According to r2SCAN+D4, BiHgSbS4 (space group #12) has a mean atomic volume of 25.4 Å³ per atom.
At the BEEF-vdW level, Ba4Ru3O10 (space group #64) shows a bulk modulus K of 93 GPa. Experiment gives Ba4Ru3O10 (Cmce) a bulk modulus of 113.3 GPa (X-ray diffraction to 5.4 GPa).
According to LDA, Co7Al2 (space group #164) (spins ferromagnetic) has a magnetization M of 1.04 Bohr magnetons per atom.
At the r2SCAN+U+rVV10 level, KMo2O2Cl6 (space group #12) shows an unsigned quadrupole coupling constant (QCC) of Mo of 8.65 MHz, a max. NQR freq. (Mo) of 2.57 MHz, an electric field gradient Vzz at O of -1.02 ×10²¹ V/m², an electric field gradient asymmetry η at the oxygen nucleus of 0.36, an unsigned quadrupole coupling constant (QCC) of O of 0.634 MHz and a max. NQR freq. (O) of 0.186 MHz.
According to r2SCAN+U, Ca5MnO6 (space group #12) has a stiffness matrix element C11 of 227 GPa, a stiffness matrix element C12 of 68.6 GPa, a stiffness matrix element C13 of 70.0 GPa, a stiffness matrix element C22 of 226 GPa, a stiffness matrix element C23 of 75.2 GPa and a stiffness matrix element C33 of 220 GPa.
At the PBEsol level, Sc6ZrTe9 (space group P-31m) shows a bulk modulus K of 54 GPa.
At the r2SCAN+rVV10 level, Ia-3 Dy2O3(110) on Ama2 Sr2SnS4(100) shows a separation work of 0.93 J m-2, a shortest interatomic distance across the interface of 2.31 Å and an interface dipole of 0.06 eV.
According to r2SCAN, Ag3AsO4 (space group #218) has a distance between the nearest arsenic and oxygen atoms of 1.70 Å and a distance between the nearest silver and oxygen atoms of 2.37 Å.